First-principles data

Q: What does r2SCAN give for Al3SbTe3 [R3m]?
A: The bulk elastic modulus is 39 GPa.

Task: estimate the vdW-DF-cx result for spinel tricobalt tetroxide.
Answer: bulk elastic modulus 224 GPa
When it is measured, the bulk modulus is 190.5 GPa (polycrystal, 295 K, resonant ultrasound spectroscopy).